- orthorhombic BaAlAs2 (#71): r2SCAN+rVV10 unscreened intraband plasma energy 3.33 eV, unscreened plasma energy (minimum over polarisation directions) 1.09 eV, first (lowest) plasmon energy 12.68 eV, total solar absorptance of an opaque surface 62 %, T_vis of a 10 nm film 58 %, width of the photon-energy range with hyperbolic dispersion 1.42 eV
- tetragonal Ag4Au5Sn (#123): DFT-r2SCAN unscreened intraband plasma energy 6.84 eV, unscreened plasma energy (minimum over polarisation directions) 6.65 eV, localized surface plasmon resonance quality factor −ε_1/ε_2 at 633 nm 1.6, total solar absorptance of an opaque surface 22 %, T_vis of a 10 nm film 33 %, width of the photon-energy range with hyperbolic dispersion 0.00 eV
- orthorhombic BaPd2Ag10 (#69): DFT-r2SCAN unscreened intraband plasma energy 4.83 eV, unscreened plasma energy (minimum over polarisation directions) 4.56 eV, localized surface plasmon resonance quality factor −ε_1/ε_2 at 633 nm 1.1, total solar absorptance of an opaque surface 30 %, T_vis of a 10 nm film 42 %, width of the photon-energy range with hyperbolic dispersion 0.00 eV
- cubic Sr3LaAu4 (#229): DFT-r2SCAN unscreened intraband plasma energy 5.47 eV, first (lowest) plasmon energy 2.58 eV, width of the transparency window above the plasmon 0.00 eV, localized surface plasmon resonance quality factor −ε_1/ε_2 at 633 nm 1.9, total solar absorptance of an opaque surface 36 %, T_vis of a 10 nm film 68 %
- orthorhombic ErPtAl (#62): DFT-r2SCAN unscreened intraband plasma energy 3.74 eV, unscreened plasma energy (minimum over polarisation directions) 2.98 eV, first (lowest) plasmon energy 15.21 eV, localized surface plasmon resonance quality factor −ε_1/ε_2 at 633 nm 0.19, total solar absorptance of an opaque surface 42 %, T_vis of a 10 nm film 31 %
- cubic SrLaB12 (#225): DFT-r2SCAN unscreened intraband plasma energy 4.03 eV, first (lowest) plasmon energy 1.47 eV, width of the transparency window above the plasmon 0.57 eV, total solar absorptance of an opaque surface 60 %, T_vis of a 10 nm film 66 %, average interband contribution to Im(ε) in the 800–2500 nm range 5.9
- rhombohedral Sc5In2 (#166): DFT-r2SCAN unscreened intraband plasma energy 1.98 eV, unscreened plasma energy (minimum over polarisation directions) 1.62 eV, first (lowest) plasmon energy 12.75 eV, localized surface plasmon resonance quality factor −ε_1/ε_2 at 633 nm 0.01, total solar absorptance of an opaque surface 46 %, T_vis of a 10 nm film 28 %
- cubic ScMgPdCu (#216): DFT-r2SCAN unscreened intraband plasma energy 6.34 eV, first (lowest) plasmon energy 12.22 eV, localized surface plasmon resonance quality factor −ε_1/ε_2 at 633 nm 1.4, total solar absorptance of an opaque surface 30 %, T_vis of a 10 nm film 54 %, average interband contribution to Im(ε) in the 800–2500 nm range 22
- orthorhombic Y2Zn3Si (#26): DFT-r2SCAN unscreened intraband plasma energy 2.24 eV, unscreened plasma energy (minimum over polarisation directions) 1.37 eV, first (lowest) plasmon energy 14.03 eV, localized surface plasmon resonance quality factor −ε_1/ε_2 at 633 nm 0.05, total solar absorptance of an opaque surface 45 %, T_vis of a 10 nm film 28 %
- orthorhombic ZrPd6Zn5 (#65): DFT-r2SCAN unscreened intraband plasma energy 4.29 eV, unscreened plasma energy (minimum over polarisation directions) 2.71 eV, first (lowest) plasmon energy 11.58 eV, localized surface plasmon resonance quality factor −ε_1/ε_2 at 633 nm 0.03, total solar absorptance of an opaque surface 41 %, T_vis of a 10 nm film 22 %
- tetragonal Ti2Mn2Ir2GaGe (#115): DFT-r2SCAN unscreened intraband plasma energy 2.32 eV, unscreened plasma energy (minimum over polarisation directions) 2.10 eV, first (lowest) plasmon energy 17.24 eV, total solar absorptance of an opaque surface 49 %, T_vis of a 10 nm film 22 %, width of the photon-energy range with hyperbolic dispersion 0.00 eV
- double perovskite Ba2LuReO6: DFT-r2SCAN unscreened intraband plasma energy 1.71 eV, first (lowest) plasmon energy 0.92 eV, width of the transparency window above the plasmon 0.32 eV, total solar absorptance of an opaque surface 78 %, T_vis of a 10 nm film 97 %, average interband contribution to Im(ε) in the 800–2500 nm range 2.4
- tetragonal Ag2CuGeS4 (#82): DFT-r2SCAN unscreened intraband plasma energy 2.29 eV, unscreened plasma energy (minimum over polarisation directions) 2.15 eV, first (lowest) plasmon energy 1.33 eV, width of the transparency window above the plasmon 0.00 eV, total solar absorptance of an opaque surface 73 %, T_vis of a 10 nm film 84 %
- tetragonal Cu3NiS4 (#121): DFT-r2SCAN unscreened intraband plasma energy 4.03 eV, unscreened plasma energy (minimum over polarisation directions) 3.95 eV, first (lowest) plasmon energy 3.28 eV, width of the transparency window above the plasmon 0.00 eV, localized surface plasmon resonance quality factor −ε_1/ε_2 at 633 nm 2.4, total solar absorptance of an opaque surface 33 %
- hexagonal BaPdZn (#194): DFT-r2SCAN unscreened intraband plasma energy 4.14 eV, unscreened plasma energy (minimum over polarisation directions) 3.39 eV, first (lowest) plasmon energy 6.20 eV, localized surface plasmon resonance quality factor −ε_1/ε_2 at 633 nm 0.39, total solar absorptance of an opaque surface 44 %, T_vis of a 10 nm film 39 %
- monoclinic La2Mg3Ni2Al (#8): DFT-r2SCAN unscreened intraband plasma energy 2.62 eV, unscreened plasma energy (minimum over polarisation directions) 1.97 eV, first (lowest) plasmon energy 12.05 eV, localized surface plasmon resonance quality factor −ε_1/ε_2 at 633 nm 0.08, total solar absorptance of an opaque surface 40 %, T_vis of a 10 nm film 19 %
- HfNb (Imma): DFT-r2SCAN unscreened intraband plasma energy 4.82 eV, unscreened plasma energy (minimum over polarisation directions) 4.13 eV, first (lowest) plasmon energy 13.30 eV, localized surface plasmon resonance quality factor −ε_1/ε_2 at 633 nm 0.22, total solar absorptance of an opaque surface 36 %, T_vis of a 10 nm film 26 %
- cubic Mg3Pt2In (#227): DFT-r2SCAN unscreened intraband plasma energy 3.37 eV, first (lowest) plasmon energy 12.68 eV, localized surface plasmon resonance quality factor −ε_1/ε_2 at 633 nm 0.48, total solar absorptance of an opaque surface 34 %, T_vis of a 10 nm film 24 %, average interband contribution to Im(ε) in the 800–2500 nm range 46
- orthorhombic ordered TiGa0.5Al2.5 (#55): DFT-r2SCAN unscreened intraband plasma energy 5.28 eV, unscreened plasma energy (minimum over polarisation directions) 5.04 eV, first (lowest) plasmon energy 16.45 eV, total solar absorptance of an opaque surface 41 %, T_vis of a 10 nm film 25 %, width of the photon-energy range with hyperbolic dispersion 0.00 eV
- triclinic Mg2Ag2Au5 (#2): DFT-r2SCAN unscreened intraband plasma energy 6.98 eV, unscreened plasma energy (minimum over polarisation directions) 6.29 eV, localized surface plasmon resonance quality factor −ε_1/ε_2 at 633 nm 2.3, total solar absorptance of an opaque surface 20 %, T_vis of a 10 nm film 42 %, width of the photon-energy range with hyperbolic dispersion 0.00 eV
- orthorhombic La5Y2In (#42): DFT-r2SCAN unscreened intraband plasma energy 1.94 eV, unscreened plasma energy (minimum over polarisation directions) 1.61 eV, first (lowest) plasmon energy 10.96 eV, localized surface plasmon resonance quality factor −ε_1/ε_2 at 633 nm 0.44, total solar absorptance of an opaque surface 34 %, T_vis of a 10 nm film 21 %
- orthorhombic ZrCu (#62): DFT-r2SCAN unscreened intraband plasma energy 2.58 eV, unscreened plasma energy (minimum over polarisation directions) 2.25 eV, first (lowest) plasmon energy 15.12 eV, localized surface plasmon resonance quality factor −ε_1/ε_2 at 633 nm 0.16, total solar absorptance of an opaque surface 42 %, T_vis of a 10 nm film 26 %
- tetragonal BaMg6Al2 (#123): DFT-r2SCAN unscreened intraband plasma energy 4.90 eV, unscreened plasma energy (minimum over polarisation directions) 4.76 eV, first (lowest) plasmon energy 10.84 eV, localized surface plasmon resonance quality factor −ε_1/ε_2 at 633 nm 0.77, total solar absorptance of an opaque surface 29 %, T_vis of a 10 nm film 20 %
- tetragonal dipalladium silicide (#129): DFT-r2SCAN unscreened intraband plasma energy 3.58 eV, unscreened plasma energy (minimum over polarisation directions) 3.36 eV, first (lowest) plasmon energy 17.72 eV, localized surface plasmon resonance quality factor −ε_1/ε_2 at 633 nm 0.15, total solar absorptance of an opaque surface 44 %, T_vis of a 10 nm film 25 % [observed: Pd2Si (P-62m): plasma energy 2.8 eV (Drude fit to optical constants)]